{"formula": "La2W3O12", "sg": "P-421m", "xc": "r2SCAN0", "static dielectric constant ε0": 7.4}
{"formula": "W2FeB2", "sg": "P4/mbm", "xc": "DFT (r2SCAN)", "bulk modulus B0 [GPa]": 318}
{"formula": "ordered ZnSn0.5Si0.5As2", "sg": "I-4", "xc": "DFT (r2SCAN)", "energy above hull (E_hull) [meV atom⁻¹]": 7, "cohesive energy [eV atom⁻¹]": 3.06, "calculated density [g/cm3]": 5.14, "E_form (SOC) [eV atom⁻¹]": -0.262}
{"formula": "FeAmTeO6", "sg": "P-31c", "xc": "r2SCAN+U", "volume [A^3/atom]": 13.1}
{"formula": "clathrate-I Na4Si23", "xc": "r2SCAN, at 300 K with vibrations", "vibrationally corrected r²SCAN volume at 300 K [A^3/atom]": 19.86, "experiment": "volume 19.66 Å³/atom (diffraction)"}
{"formula": "Bi2AlGaO6", "sg": "Cm", "xc": "DFT (r2SCAN)", "ΔHf [eV atom⁻¹]": -1.97}
{"formula": "TiSe on 6H-SiC(000-1)", "xc": "r2SCAN with HSE06 band edges", "remark": "this method failed its lab check", "electron Schottky barrier [eV]": 1.63, "hole Schottky barrier [eV]": 1.28}
{"formula": "BiCuO2", "sg": "P21/m", "case": "Sn-for-Bi substitution (Sn_Bi)", "xc": "DD-RSH-CAM", "donor level (1+/0) above Ev [eV]": 1.55, "donor level (1+/0) below Ec [eV]": 0.92, "acceptor level (0/1-) above Ev [eV]": 1.88, "acceptor level (0/1-) below Ec [eV]": 0.59}
{"formula": "SnF3", "sg": "Fm-3m", "case": "holes", "xc": "HSE06 with spin–orbit coupling", "Seebeck coefficient at 300 K and a carrier concentration of 1e+18 cm⁻³ [μV K⁻¹]": 700, "Seebeck coefficient at 300 K and a carrier concentration of 1e+19 cm⁻³ [μV K⁻¹]": 502, "Seebeck coefficient at 300 K and a carrier concentration of 1e+20 cm⁻³ [μV K⁻¹]": 303, "Seebeck coefficient at 300 K and a carrier concentration of 1e+21 cm⁻³ [μV K⁻¹]": 104}
{"formula": "KBiSe2", "sg": "R-3m", "case": "electron transport", "xc": "HSE06 with spin–orbit coupling", "Seebeck coefficient at 600 K and a carrier concentration of 1e+18 cm⁻³ [μV K⁻¹]": -452, "Seebeck coefficient at 600 K and a carrier concentration of 1e+19 cm⁻³ [μV K⁻¹]": -261, "Seebeck coefficient at 600 K and a carrier concentration of 1e+20 cm⁻³ [μV K⁻¹]": -106}
{"formula": "CoNi", "sg": "Pmmn", "xc": "DFT (r2SCAN)", "logarithmic derivative of the magnetic moment with respect to volume": 0.57, "bulk modulus (K) [GPa]": 223}
{"formula": "MgIrAuZn", "sg": "Pmmm", "xc": "DFT (r2SCAN)", "ħω_p (intraband, unscreened) [eV]": 5.47, "minimum Drude plasma frequency over polarization directions [eV]": 4.81, "lowest volume plasmon energy Ep [eV]": 15.09, "Q_LSP (−ε′/ε″) at 633 nm": 0.12, "αs (opaque sample) [%]": 40, "T_lum (film thickness 10 nm) [%]": 26}